r2SCAN meta-GGA predicts that CaN4 [P4/mbm] has a density of 2.47 g/cm³, an energy above competing phases of 57 meV/atom, a cohesive energy of 4.59 eV/atom and a states at Fermi level of 0.42 per eV per atom. r2SCAN+SOC predicts that antifluorite Li2Se [Fm-3m] (at 6 GPa) has an electron effective mass of 0.35 m_e. HSE06 hybrid DFT predicts that Na2NiO2 [Cmc21] has a calculated least direct gap of 3.98 eV. DFT-LDA gives ScInAlN3 [P3m1] an electron effective mass of 0.53 m_e. PET-MAD-S 1.6+D3(BJ) (machine-learned potential) gives zinc-blende AlAs [F-43m] (-2% biaxial strain in the (111) plane) a mean lattice thermal conductivity at 300 K of 90.90 W/(m K), a lattice thermal conductivity across the c axis at 300 K of 89.65 W/(m K), a lattice thermal conductivity along the c axis at 300 K of 93.39 W/(m K) and a mean lattice thermal conductivity at 300 K with a single isotope of each element of 90.90 W/(m K). As measured, unstrained AlAs (F-43m) has a thermal conductivity of 84 W/(m K) (bulk, approximate value) and a thermal conductivity of 91 W/(m K) (300 K, handbook value). As measured, unstrained AlAs (zincblende, F-43m) has a thermal conductivity of 0.91 W/(cm K) (300 K). GW (G0W0 from PBE) gives BN [F-43m] (at 8 GPa) a calculated band gap of 6.18 eV. Experiment gives BN (cubic, F-43m) at ambient pressure a band gap of 6.5 eV. r2SCAN meta-GGA gives ScPt2 [Immm] a shear modulus of 61 GPa and a Young's modulus of 164 GPa. r2SCAN meta-GGA gives Co(OH)F [Pmn21] a density of 4.40 g/cm³, an energy above competing phases of -6 meV/atom and a cohesive energy of 4.23 eV/atom. PBEsol+DMFT at 600 K predicts that MnSeO3 [P-31m] (double counting: following, kelvin: 600) has a magnetic ions' share of the states at the poorer edge of the gap by DMFT, taken as 0 if there is no gap or a wide band sets it of 19 % and a mean lasting moment of the Mn atoms by DMFT of 4.8 μB. r2SCAN meta-GGA gives Cs2PdC2 [P-3m1] (remark: without LO-TO splitting) a highest zone-center phonon of 1860 cm-1. In experiments on it, the highest zone-centre phonon is 1841 cm⁻¹ (powder, Raman). r2SCAN+rVV10 predicts that Ba2NbN3 [Cmc21] has a formation energy of -1.26 eV/atom. r2SCAN meta-GGA gives NaReO4 [I-42m] an electronic permittivity of 2.80, a lowest optical vibration of 133 cm⁻¹, a highest vibration at Γ, with the longitudinal shift of 985 cm⁻¹ and a frequency of Na in step with its own copies of 149 cm⁻¹. DFT (PBEsol) predicts that ordered Sn0.25Si0.75 [P-4m2] has a volume of 23.2 Å³/atom. DFT (PBEsol) predicts that Ba2PI [R-3m] has an elastic Debye temperature of 177.9 K. vdW-DF-cx gives Li4NbSe2Cl3 [R3m] a magnetic moment of 0.00 μB/atom. r2SCAN meta-GGA gives ordered Zr0.5Ti0.5B2 [Pbam] a density of 5.18 g/cm³, an energy above competing phases of 248 meV/atom, a cohesive energy of 6.70 eV/atom and a states at Fermi level of 0.13 per eV per atom.